Calculated properties

Task: estimate the r²SCAN+rVV10 result for C2H4K2N8O2 in P21/c.
Answer: bulk elastic modulus 29 GPa

Task: estimate the r2SCAN result for CeGaSbO6 in P312.
Answer: bulk elastic modulus 175 GPa

Task: estimate the r²SCAN+rVV10 result for Sr2LaSb2 in P-3m1.
Answer: bulk elastic modulus 37 GPa

Q: What does r²SCAN+rVV10 give for C7H18N2O6 in P21?
A: The bulk elastic modulus is 19 GPa.

Q: What does r2SCAN give for MnOsGe in C2/m?
A: The bulk elastic modulus is 187 GPa.

Task: estimate the PET-MAD-S 1.6 (machine-learned potential) result for Be3MgCd2Se6 in C2.
Answer: bulk elastic modulus 60 GPa

Q: What does r2SCAN give for SrAg2Sn2 in I4/mmm?
A: The bulk elastic modulus is 55 GPa.

Task: estimate the r2SCAN result for LaY2MgN in P4/mmm.
Answer: bulk elastic modulus 68 GPa

Q: What does r2SCAN give for Ir3InGa2 in P4/mmm?
A: The bulk elastic modulus is 224 GPa.

Task: estimate the PBEsol result for Y2SbO2 in I4/mmm.
Answer: bulk elastic modulus 79 GPa

Task: estimate the r2SCAN result for Ti5Fe4Ir in P4/mmm.
Answer: bulk elastic modulus 89 GPa

Q: What does r2SCAN give for NaBeSb in P63/mmc?
A: The bulk elastic modulus is 37 GPa.

Task: estimate the r2SCAN result for MoAl2 in Cmcm.
Answer: bulk elastic modulus 157 GPa

Task: estimate the r²SCAN+rVV10 result for RbEr2Cu3Se5 in Cmcm.
Answer: bulk elastic modulus 56 GPa

Task: estimate the r2SCAN result for RbSn in I41/acd.
Answer: bulk elastic modulus 13 GPa

Task: estimate the r2SCAN result for Ba2Pd7Al12 in P-6.
Answer: bulk elastic modulus 99 GPa

Q: What does SevenNet-l3i5 (machine-learned potential) give for Mg3WNi12 in P4/mmm?
A: The bulk elastic modulus is 157 GPa.

Task: estimate the r²SCAN+U result for FeNbO4 in Pnc2.
Answer: bulk elastic modulus 192 GPa

Q: What does SG4 give for Ba2CN2Cl2 in C2/m?
A: The bulk elastic modulus is 38 GPa.

Q: What does r2SCAN give for YAuGe in P-62m?
A: The bulk elastic modulus is 101 GPa.

Task: estimate the PBEsol, Reuss's bound at 300 K, on the crystal relaxed again in that result for post-perovskite CaIrO3.
Answer: bulk elastic modulus 165 GPa
Measurements on it find a bulk modulus of 181 GPa (single crystal, single-crystal compression to 8 GPa).

Q: What does PBEsol give for schreibersite (Fe3P)?
A: The bulk elastic modulus is 210 GPa.
As measured, it has a bulk modulus of 162.4 GPa (tetragonal schreibersite-type, 300 K, single-crystal and powder XRD in diamond anvil cell).

Task: estimate the r2SCAN result for Sc4Au3Ge in R-3m.
Answer: bulk elastic modulus 104 GPa

Q: What does HSE06 give for CoSc2O in R-3m?
A: The bulk elastic modulus is 139 GPa.